Q: What does DFT (r2SCAN) give for Ca2RhIn6 [P-3m1]?
A: The E_hull is 102 meV/atom, the E_coh per atom is 3.11 eV per atom, the density of states at the Fermi level is 0.52 per eV per atom, the unrenormalized Sommerfeld coefficient γ_0 is 10.98 mJ/(mol K²) and the mass per unit volume is 6.58 g/cm^3.

Q: What does r2SCAN, harmonic, at constant volume give for TiSc3N4 [Pm-3m, No. 221] (element: Ti)?
A: The lattice specific heat at 298 K in the harmonic approximation (r2SCAN) is 148.0 J/(mol K).

Q: What does DFT (r2SCAN) give for Mg6CaSr [Amm2, No. 38]?
A: The E_hull is 84 meV/atom, the E_coh per atom is 1.78 eV per atom, the density of states at the Fermi level is 0.59 per eV per atom, the unrenormalized Sommerfeld coefficient γ_0 is 11.04 mJ/(mol K²) and the mass per unit volume is 1.99 g/cm^3.

Task: estimate the DFT (r2SCAN) result for BiAuAg [F-43m, No. 216].
Answer: E_hull 71 meV/atom, E_coh per atom 2.84 eV per atom, density of states at the Fermi level 0.32 per eV per atom, unrenormalized Sommerfeld coefficient γ_0 2.28 mJ/(mol K²), mass per unit volume 11.75 g/cm^3 and formation energy with SOC 0.055 eV per atom

Task: estimate the PBEsol+DMFT at 600 K with a fixed double counting, paramagnetic result for NbAs2 [C2/m, No. 12].
Answer: DMFT bandgap E_g in the PM phase 0.0 eV, m*/m_DFT from DMFT 1.06, electronic specific heat coefficient γ per formula unit from dynamical mean-field theory 0.6 mJ/(mol K²), instantaneous local moment from dynamical mean-field theory 1.711 Bohr magnetons and long-lived local magnetic moment (DMFT) 0.05 Bohr magnetons
Experimentally, it has a band gap of 0 eV (a metal, no gap) and a Sommerfeld coefficient of 0.45 mJ/(mol K²) (from the specific heat, on a single crystal).

Q: What does DFT (r2SCAN) give for Pd5MgLaP2 [P4/mmm, No. 123]?
A: The E_hull is 3 meV/atom, the E_coh per atom is 4.56 eV per atom, the density of states at the Fermi level is 0.22 per eV per atom, the unrenormalized Sommerfeld coefficient γ_0 is 4.68 mJ/(mol K²) and the mass per unit volume is 8.49 g/cm^3.

Q: What does DFT (r2SCAN) give for melt-quenched amorphous Mo0.68Ni0.18P0.14 (remark: a learned potential made the glass)?
A: The density of states at the Fermi level is 0.73 per eV per atom and the bare electronic specific heat coefficient is 2.0 ×10⁻⁴ k_B/K per atom.

Q: What does PBEsol+DMFT give for Pd4Mo [R-3m, No. 166]?
A: The Sommerfeld coefficient is 15.250 mJ/(mol K²).

Q: What does PBEsol+DMFT give for Sn4InNi2Au [P-3m1, No. 164] (-1% (11-20) biaxial strain)?
A: The Sommerfeld coefficient is 8.408 mJ/(mol K²).

Q: What does DFT (r2SCAN) give for Rh3Sc2O8 [C2/m, No. 12]?
A: The E_hull is 73 meV/atom, the E_coh per atom is 5.60 eV per atom, the density of states at the Fermi level is 0.31 per eV per atom, the unrenormalized Sommerfeld coefficient γ_0 is 9.4 mJ/(mol K²) and the mass per unit volume is 5.89 g/cm^3.

Task: estimate the DFT (r2SCAN) result for RhScP [P-62m, No. 189].
Answer: E_hull 7 meV/atom, E_coh per atom 5.67 eV per atom, density of states at the Fermi level 0.62 per eV per atom, unrenormalized Sommerfeld coefficient γ_0 4.41 mJ/(mol K²) and mass per unit volume 6.58 g/cm^3

Task: estimate the DFT (r2SCAN) result for Zr3Cu2Zn [P4/mmm].
Answer: E_hull 43 meV/atom, E_coh per atom 4.56 eV per atom, density of states at the Fermi level 0.70 per eV per atom, unrenormalized Sommerfeld coefficient γ_0 9.84 mJ/(mol K²) and mass per unit volume 7.30 g/cm^3